DFT results

Crystal & Symmetry & System & experimental value & Method & Remark & Result \\
\hline
monoclinic C$_{14}$H$_9$BrN$_2$O$_2$ & P2$_1$ & - & - & r²SCAN+rVV10 & - & hole eff. mass (b direction) 2.3 m_e; hole effective mass m$_h$* at 18° from [001] 23 m_e \\
RbSrCl3 & Pnma & holes in the valence band & - & HSE06 + spin-orbit coupling & The holes are so heavy that they may hop rather than move in bands, which the calculation assumes & thermoelectric power at 600 K and a carrier density of 1e+18 cm⁻³ 836 μV K⁻¹; thermoelectric power at 600 K and a carrier density of 1e+19 cm⁻³ 638 μV K⁻¹; thermoelectric power at 600 K and a carrier density of 1e+20 cm⁻³ 440 μV K⁻¹; thermoelectric power at 600 K and a carrier density of 1e+21 cm⁻³ 250 μV K⁻¹ \\
rhombohedral ZnAlAsS & R3m & lithium replacing zinc, in the growth limit that most favours this defect & - & r²SCAN with HSE06 band edges & further charges may be stable & defect formation energy at mid-gap 0.28 eV \\
tetragonal Zn$_2$TiO$_4$ & P4$_3$22 & biaxially strained by +1.5% in the (001) plane, cell otherwise fixed & - & DFT (PBEsol) & - & effective mass of electrons 1.43 m_e \\
orthorhombic MgZn$_4$SeTe$_4$ & Imm2 & - & - & DFT (PBEsol) & - & lowest zone-center optical phonon frequency (negative if imaginary) 39.94 cm⁻¹; orientationally averaged electronic relative permittivity ε$_r$,∞ 8.007; directionally averaged long-wavelength refractive index 2.830 \\
cubic CuPF$_6$ & Fm$\bar{3}$m & - & - & r2SCAN meta-GGA & has imaginary modes; without LO-TO splitting & highest Γ-point phonon frequency 776 cm⁻¹ \\
trigonal LaScNi$_2$Ga$_2$ (10$\bar{1}$1) surface & P$\bar{3}$m1 & Ni termination above Ga & - & r2SCAN meta-GGA & - & vacuum work function 3.67 eV \\
orthorhombic BaSr$_3$SeTe$_3$ & Amm2 & - & - & HSE06 hybrid DFT & - & average volume per atom 37.3 Å3/atom \\
monoclinic AgCr$_5$S$_8$ & P2$_1$/m & - & - & r2SCAN meta-GGA & - & elastic shear modulus 25.3 GPa; Young's modulus E 67.2 GPa; Poisson's ratio 0.33; D$_{calc}$ 4.06 g/cm^3; B 63.1 GPa; universal anisotropy index A^U 4.3 \\
a-SiB$_{1.214}$C$_{1.357}$ (2.035 g/cc) & - & - & - & r²SCAN+rVV10 & a learned potential made the glass & elastic modulus 155.976 GPa; bond length (mean) 1.825 Å; energy of formation 0.362 eV per atom; calculated pressure -5.904 GPa \\
diamond (110) contacted by NiSi$_2$ & - & - & - & r²SCAN with HSE06 band edges & this method failed its lab check & barrier height Φ$_{Bn}$ 4.43 eV; barrier height Φ$_{Bp}$ 0.87 eV \\
Ba4Mg3Ag & P4/mmm & - & - & r2SCAN meta-GGA & - & wavelength of the reflectance dip 720 nm; reflectivity at the dip 38 % \\
tetragonal CsTaN$_2$ & I$\bar{4}$2d & - & CsTaN2 (Fd-3m): band gap = 2.2 eV (powder, diffuse reflectance) & HSE06 hybrid DFT & - & theoretical E$_g$ (direct) 3.26 eV; theoretical SOC-corrected band gap 3.14 eV \\
tetragonal SrBiO$_2$Cl (001) surface & I4mm & - & - & r²SCAN+rVV10 & may be polar & surface energy per unit area 0.51 J m-2 \\
monoclinic Rb$_2$BaO$_2$ & C2/m & sodium replacing barium, 1 of 7 replaced & - & HSE06 hybrid DFT & - & theoretical largest gap near E$_F$ 0.701 eV; theoretical occupied-unoccupied gap 0.000 eV; total spin magnetic moment of the cell 1 Bohr magnetons; max. atomic spin moment m$_s$ 0.149 Bohr magnetons \\
monoclinic Cs$_3$AgCu$_2$Cl$_8$ & C2/m & - & - & r²SCAN+U+rVV10 & - & theoretical E$_g$ (direct) 0.12 eV \\
hexagonal Ba$_4$OF$_6$ & P6$_3$mc & - & - & r2SCAN meta-GGA & - & formation enthalpy -3.87 eV per atom \\
monoclinic SrZn$_2$(AsO$_4$)$_2$ & P2$_1$/c & oxygen vacancy, Wyck. 4e, frac. coords [0.06, 0.63, 0.62] & - & HSE06 hybrid DFT & further charges may be stable & transition level ε(2+/0) measured from the VBM 1.89 eV; transition level ε(2+/0) measured down from the CBM 3.19 eV \\
monoclinic Sr$_2$P$_2$S$_6$ & P2$_1$/c & - & - & r2SCAN meta-GGA & - & total (electronic + ionic) dielectric constant 8.4 \\
orthorhombic CaMg$_2$WN$_4$ & Pmn2$_1$ & - & - & r2SCAN meta-GGA & - & rms vibrational amplitude of calcium along a single axis at T = 298 K 0.086 Å; rms vibrational amplitude of magnesium along a single axis at T = 298 K 0.079 Å; rms vibrational amplitude of tungsten along a single axis at T = 298 K 0.060 Å; rms vibrational amplitude of nitrogen along a single axis at T = 298 K 0.081 Å \\
AgAsSe2 & R-3m & - & AgAsSe2 (phase not stated): formation enthalpy = -54.4 kJ/mol (298 K, EMF) & LAK & - & formation enthalpy -0.03 eV per atom \\
rhombohedral Cu$_3$(PO$_4$)F$_3$ & R3 & - & - & r²SCAN+U & - & zz component of the F electric-field-gradient tensor in its principal axis system 13.5 ×10²¹ V/m²; quadrupole asymmetry parameter for fluorine 0.34 \\
Li3Rh2US6 & C2/m & - & - & HSE06 hybrid DFT & - & theoretical E$_g$ (direct) 0.60 eV \\
tetragonal Ta$_4$Pt$_5$Pd & P4/mmm & - & - & r2SCAN meta-GGA & - & D$_{calc}$ 18.79 g/cm^3; average nearest-neighbour interatomic distance 2.793 Å; a 2.809 Å; c 20.22 Å; Ta-site bond length averaged over the 12 nearest neighbours 2.825 Å \\
InAl3P4 & P-43m & - & - & r2SCAN meta-GGA & - & C$_{11}$ 126 GPa; C$_{12}$ 63.6 GPa; C$_{44}$ 60.0 GPa \\
monoclinic YZn$_2$MoO$_6$ & C2/m & - & - & r2SCAN meta-GGA & - & D$_{calc}$ 5.39 g/cm^3; decomposition energy ΔE$_d$ (compound minus competing phases) 147 meV per atom; cohesive energy 5.25 eV per atom \\
Zn3TeS2 & Cc & - & - & r2SCAN meta-GGA & - & K$_0$ 66 GPa \\
tetragonal LuAgF$_4$ & P4/mmm & - & - & PET-MAD-S 1.6 (machine-learned potential) & - & average volume per atom 13.6 Å3/atom \\
Li2Ag & P6/mmm & (21-30) surface & - & DFT (PBEsol) & - & surface energy per unit area 0.70 J m-2 \\
Cd3O2(SO4) & P-1 & - & - & r2SCAN meta-GGA & - & hole effective mass at 10° from the a axis 1.6 m_e; hole mass m$_h$ at 13° off the b-axis 3.5 m_e; effective mass of holes at 11° to the ab-plane normal 8.9 m_e \\
C8H8Ag2N6O11Zn & P-1 & - & - & r²SCAN+rVV10 & - & distance to the convex hull 183 meV per atom; cohesive energy 4.79 eV per atom; D$_{calc}$ 2.97 g/cm^3 \\
tetragonal Ti$_4$Ga$_2$AlGe$_5$ & I$\bar{4}$m2 & - & - & r2SCAN meta-GGA & - & elastic shear modulus 85.0 GPa; Young's modulus E 205 GPa; Poisson's ratio 0.21; D$_{calc}$ 6.27 g/cm^3; B 116 GPa; universal anisotropy index A^U 0.34 \\